First-principles data

Pb2PdBr6 in P21/c | r²SCAN+rVV10 | vib. entropy (50 K) 99.9 J/(mol K) | vib. entropy (100 K) 210.6 J/(mol K) | vib. entropy (200 K) 351.0 J/(mol K) | vib. entropy (298 K) 437.4 J/(mol K) | vib. entropy (600 K) 592.2 J/(mol K) | vib. entropy (1000 K) 706.5 J/(mol K)
SnSi2S6 in C2/c | r2SCAN | vib. entropy (50 K) 29.7 J/(mol K) | vib. entropy (100 K) 82.8 J/(mol K) | vib. entropy (200 K) 174.6 J/(mol K) | vib. entropy (298 K) 244.8 J/(mol K) | vib. entropy (600 K) 387.9 J/(mol K) | vib. entropy (1000 K) 499.5 J/(mol K)
IrF4 in Fdd2 | r2SCAN | vib. entropy (50 K) 12.5 J/(mol K) | vib. entropy (100 K) 36.5 J/(mol K) | vib. entropy (200 K) 82.5 J/(mol K) | vib. entropy (298 K) 119.0 J/(mol K) | vib. entropy (600 K) 196.0 J/(mol K) | vib. entropy (1000 K) 257.0 J/(mol K)
CdHPO3 in R-3 | r2SCAN | vib. entropy (50 K) 10.8 J/(mol K) | vib. entropy (100 K) 34.2 J/(mol K) | vib. entropy (200 K) 76.8 J/(mol K) | vib. entropy (298 K) 110.4 J/(mol K) | vib. entropy (600 K) 186.0 J/(mol K) | vib. entropy (1000 K) 252.0 J/(mol K)
CuCo(PO4)2 in P21/m | r²SCAN+U | vib. entropy (50 K) 12 J/(mol K) | vib. entropy (100 K) 44 J/(mol K) | vib. entropy (200 K) 121 J/(mol K) | vib. entropy (298 K) 190 J/(mol K) | vib. entropy (600 K) 352 J/(mol K) | vib. entropy (1000 K) 491 J/(mol K)
Co2SiO4 in Fd-3m | r²SCAN+U | vib. entropy (50 K) 2.8 J/(mol K) | vib. entropy (100 K) 18.9 J/(mol K) | vib. entropy (200 K) 65.1 J/(mol K) | vib. entropy (298 K) 108.5 J/(mol K) | vib. entropy (600 K) 208.6 J/(mol K) | vib. entropy (1000 K) 291.9 J/(mol K); vs experiment: Co2SiO4 (olivine, Pnma): standard entropy = 142.6 J/(mol K) (single crystal, 298.15 K, integration of adiabatic calorimetry heat capacity)
FeSi-type RuGe | r2SCAN | vib. entropy (50 K) 3.8 J/(mol K) | vib. entropy (100 K) 16.4 J/(mol K) | vib. entropy (200 K) 41.2 J/(mol K) | vib. entropy (298 K) 58.8 J/(mol K) | vib. entropy (600 K) 92.4 J/(mol K) | vib. entropy (1000 K) 117.4 J/(mol K)
CaHgO2 in R-3m | r2SCAN | vib. entropy (50 K) 15.2 J/(mol K) | vib. entropy (100 K) 37.6 J/(mol K) | vib. entropy (200 K) 77.6 J/(mol K) | vib. entropy (298 K) 108.4 J/(mol K) | vib. entropy (600 K) 171.2 J/(mol K) | vib. entropy (1000 K) 220.8 J/(mol K)
FeTe in Cmme | r²SCAN+rVV10 | vib. entropy (50 K) 11.6 J/(mol K) | vib. entropy (100 K) 29.8 J/(mol K) | vib. entropy (200 K) 57.8 J/(mol K) | vib. entropy (298 K) 76.2 J/(mol K) | vib. entropy (600 K) 110.2 J/(mol K) | vib. entropy (1000 K) 135.6 J/(mol K)
BaV2O2F8 in P-1 | r²SCAN+rVV10 | vib. entropy (50 K) 29 J/(mol K) | vib. entropy (100 K) 92 J/(mol K) | vib. entropy (200 K) 212 J/(mol K) | vib. entropy (298 K) 307 J/(mol K) | vib. entropy (600 K) 503 J/(mol K) | vib. entropy (1000 K) 660 J/(mol K)
Ba2Ag(BO3)2 in C2/m | r2SCAN | vib. entropy (50 K) 26 J/(mol K) | vib. entropy (100 K) 81 J/(mol K) | vib. entropy (200 K) 175 J/(mol K) | vib. entropy (298 K) 246 J/(mol K) | vib. entropy (600 K) 400 J/(mol K) | vib. entropy (1000 K) 529 J/(mol K)
BaCr(AsO4)2 in C2/m | r²SCAN+U | vib. entropy (50 K) 23 J/(mol K) | vib. entropy (100 K) 70 J/(mol K) | vib. entropy (200 K) 163 J/(mol K) | vib. entropy (298 K) 241 J/(mol K) | vib. entropy (600 K) 415 J/(mol K) | vib. entropy (1000 K) 558 J/(mol K)
NaH6TeO6F in R3 | r²SCAN+rVV10 | vib. entropy (50 K) 15 J/(mol K) | vib. entropy (100 K) 54 J/(mol K) | vib. entropy (200 K) 132 J/(mol K) | vib. entropy (298 K) 202 J/(mol K) | vib. entropy (600 K) 368 J/(mol K) | vib. entropy (1000 K) 519 J/(mol K)
Pd25Ge9 in P-3 | r2SCAN | vib. entropy (50 K) 170 J/(mol K) | vib. entropy (100 K) 496 J/(mol K) | vib. entropy (200 K) 983 J/(mol K) | vib. entropy (298 K) 1302 J/(mol K) | vib. entropy (600 K) 1880 J/(mol K) | vib. entropy (1000 K) 2312 J/(mol K)
MnAl12 in Im-3 | r2SCAN | vib. entropy (50 K) 10 J/(mol K) | vib. entropy (100 K) 64 J/(mol K) | vib. entropy (200 K) 202 J/(mol K) | vib. entropy (298 K) 311 J/(mol K) | vib. entropy (600 K) 523 J/(mol K) | vib. entropy (1000 K) 685 J/(mol K)
Cu6TaNbSe8 in F-43m | r2SCAN | vib. entropy (50 K) 75 J/(mol K) | vib. entropy (100 K) 214 J/(mol K) | vib. entropy (200 K) 432 J/(mol K) | vib. entropy (298 K) 579 J/(mol K) | vib. entropy (600 K) 850 J/(mol K) | vib. entropy (1000 K) 1053 J/(mol K)